Table 7. First ionization energy of some elements
Element	IE (kJ/mol)
palladium	804
niobium	652
aluminum	578
xenon	1170